K₂CuF₄ (I4/mmm) by r2SCAN+U -> ΔEf -2.57 eV/atom
FePt (Pmma) by r2SCAN -> number of 3d electrons per iron atom in filled states 6.5, centroid of the occupied Fe 3d PDOS (EF = 0) -3.53 eV, number of 5d electrons per platinum atom in filled states 9.1, centroid of the occupied Pt 5d PDOS (EF = 0) -3.79 eV
RbTlPbBr₆ (P312) by r2SCAN+rVV10 -> energy above the convex hull 49 meV per atom, cohesive energy (E_coh) 2.72 eV/atom, D_calc 4.69 g/cm³, formation enthalpy with spin-orbit coupling -0.988 eV/atom
Ti4CuO2 (P63/mmc) by r2SCAN -> shear modulus G 63 GPa, Young's modulus E 170 GPa
TaFeSi (Pnma), (100) surface, 6.1 Å film by PBEsol+DMFT -> calculated energy band gap 0.00 eV
non-crystalline Hf₂Si₂N₂O₅, point defect W_Hf, site-averaged by r2SCAN (remark: the same calculation in HSE06 failed its lab check in oxides; a learned potential made the glass) -> E(+2/+1) - E_VBM 1.51 eV, E(+1/0) - E_VBM 2.16 eV, E(0/-1) - E_VBM 3.01 eV
NaPbCu₂Cl₆ (P1) by r2SCAN+rVV10 -> mean atomic volume 22.2 Å3/atom
VCl3 (P-31m), sheet, 2 layers by HSE06+D3 -> cleavage energy Ecl 0.17 J m-2
Mg2TeS (P3m1), Te vacancy by DD-RSH-CAM (remark: further charges may be stable) -> E(+2/+1) - E_VBM 1.34 eV, E_CBM - E(+2/+1) 1.75 eV, E(+1/0) - E_VBM 1.38 eV, E_CBM - E(+1/0) 1.71 eV
non-crystalline SiC:H (59 at.% Si, 12 at.% C and 29 at.% H, mass density 2.250 g cm⁻³) by r2SCAN+rVV10 (remark: a learned potential made the glass) -> elastic modulus 97.361 GPa, average coordination number Z 4.013, average bond distance 2.241 Å, energy of formation 0.182 eV/atom, hydrostatic pressure 4.551 GPa
CaH4P2O8 (P-1) by r2SCAN -> mean atomic volume 10.0 Å3/atom [expt.: volume 10.05 Å³/atom (diffraction)]
Ba₃AlO₄F (I4/mcm), (101) surface plane by r2SCAN -> E_surf 0.70 J m-2
CaSiF₆ (R3̄), uniaxial [0001] strain of -2% by PBEsol -> median optical transition energy 16.44 eV, uniaxial stress (tension positive) -0.613 GPa
Ag2GaBO4 (I-4) by N12-SX -> minimum optical phonon frequency ω_min at the Γ point (imaginary modes negative) 73.98 cm-1
FrCuF₃ (I4/mcm) by r2SCAN -> principal EFG component Vzz at the Fr site 7.25 ×10²¹ V/m², francium electric field gradient (EFG) asymmetry parameter 0.00, principal EFG component Vzz at the Cu site -12.3 ×10²¹ V/m², copper electric field gradient (EFG) asymmetry parameter 0.17, Cu quadrupolar coupling constant CQ (absolute value) 65.5 MHz, highest-frequency Cu NQR line 32.9 MHz
amorphous Ti81Hf11Bi8 oxide by r2SCAN+rVV10 (remark: a learned potential made the glass) -> material density 5.11 g/cm³
KNa₂RhH₆ (P3̄m1) by r2SCAN -> principal EFG component Vzz at the K site -7.40 ×10²¹ V/m², potassium electric field gradient (EFG) asymmetry parameter 0.00, K quadrupolar coupling constant CQ (absolute value) 10.8 MHz, highest-frequency K NQR line 5.39 MHz, principal EFG component Vzz at the Na site 1.52 ×10²¹ V/m², sodium electric field gradient (EFG) asymmetry parameter 0.00
PmSm₄N₅ (I4) by r2SCAN shifted to the HSE06 gap -> long-wavelength index of refraction 3.50, ε∞ 12.3, RI at 589 nm 2.76, long-wavelength Δn 0.119, refractive-index anisotropy at 589 nm 0.033, photon energy hν at the 1 per micron onset of direct absorption 0.86 eV
Sc₂Zn₂Ge₃ (C2/m) by r2SCAN -> Sc 3d partial density of states at the Fermi level per eV per Sc atom 0.44, Zn 3d partial density of states at the Fermi level per eV per Zn atom 0.014, Ge 4s partial density of states at the Fermi level per eV per Ge atom 0.013, Ge 4p partial density of states at the Fermi level per eV per Ge atom 0.34
FrPdF₅ (Imma) by r2SCAN shifted to the HSE06 gap -> long-wavelength index of refraction 1.74, ε∞ 3.04, RI at 589 nm 1.85, long-wavelength Δn 0.079, refractive-index anisotropy at 589 nm 0.202, photon energy hν at the 1 per micron onset of direct absorption 2.64 eV
palladium(111)/ML zirconium triselenide contact by r2SCAN+rVV10 (remark: the sheet didn't stay whole) -> unrelaxed W_sep 1.781 J m-2, equilibrium interlayer distance deq 2.237 Å, contact work function 5.360 eV, vacuum level shift on adding the 2D layer -0.370 eV
Cs4HgSb2 (R-3m) by r2SCAN+rVV10 -> number of 5p electrons per antimony atom in filled states 4.6, centre of gravity of the occupied Sb 5p states with respect to the top of the valence band -0.73 eV
Y3Rh8Pt (R-3m) by r2SCAN -> real part of the dielectric function at 633 nm -12, ε″(633 nm) 26
NbCoRhZn (F4̄3m) by r2SCAN -> mean Bader basin volume V_Bader of Nb 13.0 Å3, mean Bader basin volume V_Bader of Co 13.0 Å3, mean Bader basin volume V_Bader of Rh 17.9 Å3, mean Bader basin volume V_Bader of Zn 11.8 Å3